1. rock-salt YbSe [Fm-3m]: DFT (r2SCAN) average volume per atom 24.8 Å3/atom; vs experiment: volume = 26.09 Å³/atom (diffraction)
2. trigonal LaMoSbO6 [P312, no. 149]: vdW-DF-cx average volume per atom 14.7 Å3/atom
3. orthorhombic CaMgIn2 [Pnma, no. 62]: DFT (r2SCAN) average volume per atom 26.0 Å3/atom
4. monoclinic Ca3Zn2Bi4 [C2/m, no. 12]: r2SCAN+rVV10 average volume per atom 27.9 Å3/atom